Simulation summary

Task: estimate the r2SCAN with HSE06 band edges result for the point defect H<sub>i</sub> in ScCuSrS<sub>3</sub> (space group Cmcm, #63) (in the growth that favours it most).
Answer: formation energy with the Fermi level at midgap 1.70 eV

Q: What does r2SCAN+rVV10 give for MoO<sub>2</sub>(10-1) (P2<sub>1</sub>/c) grown on Li<sub>2</sub>PdO<sub>2</sub>(001) (Immm), fit 2?
A: The smallest cross-interface atomic separation is 1.93 Å and the interfacial dipole energy is 0.647 eV.

Task: estimate the HSE06+D3(BJ) result for vanadium tungsten sulfide (VWS4) (space group Amm2, no. 38) (on the lattice of NbWS4) (remark: doubtful).
Answer: calculated bandgap 0.00 eV

Q: What does r2SCAN+rVV10 give for PtTe(0001) (R-3m) grown on Mg<sub>4</sub>Nb<sub>2</sub>O<sub>9</sub>(0001) (P-3c1) (remark: this method failed a lab check: work of separation)?
A: The ideal work of separation is 0.449 J/m².

Q: What does HSE06 with spin-orbit coupling give for RuSe<sub>2</sub> (space group Pa-3, #205) (on the r2SCAN structure)?
A: The calculated bandgap is 1.23 eV.
As measured, it has a band gap of 0.76 eV (single crystal, optical absorption).

Task: estimate the r2SCAN+rVV10 result for C<sub>6</sub>H<sub>7</sub>BrClN (space group Pca2<sub>1</sub>, #29).
Answer: main component V<sub>zz</sub> of the EFG tensor at N 2.35 ×10²¹ V/m², nitrogen electric field gradient (EFG) asymmetry parameter 0.14, abs(C<sub>Q</sub>) for N 1.16 MHz, highest nuclear quadrupole resonance frequency of nitrogen 0.913 MHz, main component V<sub>zz</sub> of the EFG tensor at Br -8.99 ×10²¹ V/m² and bromine electric field gradient (EFG) asymmetry parameter 0.76

Q: What does r2SCAN+D3(BJ) give for InOBr (space group Pmmn, #59) (on the lattice of TlOBr)?
A: The bulk modulus B<sub>0</sub> is 19 GPa.

Task: estimate the RPBE result for lacunar spinel V<sub>4</sub>AlS<sub>8</sub> (space group F-43m, #216).
Answer: net magnetic moment μ 0.38 μB per atom

Task: estimate the r2SCAN with HSE06 band edges result for a crystalline MoPt/a-Al<sub>2</sub>O<sub>3</sub> stack, with 7 O/nm² at the interface (remark: a learned potential made the glass; doubtful).
Answer: p-type SBH 2.657 eV

Task: estimate the DFT-r2SCAN result for RhNi<sub>3</sub>Ca<sub>2</sub>Sb<sub>4</sub> (space group P-4m2, #115).
Answer: width of the photon-energy range with hyperbolic dispersion 0.00 eV and interband ε<sub>2</sub> averaged over 800–2500 nm 32

Task: estimate the r2SCAN+rVV10 result for ZrUFrTe<sub>5</sub> (space group Pmma, #51).
Answer: average Bader volume per Fr atom 41.8 Å^3, average Bader volume per U atom 22.3 Å^3, average Bader volume per Zr atom 14.8 Å^3 and average Bader volume per Te atom 40.9 Å^3

Task: estimate the DFT (LDA) result for IrFe<sub>3</sub>Sc<sub>2</sub> (space group R-3m, #166) (spins 120° order).
Answer: net magnetic moment μ 0.00 μB per atom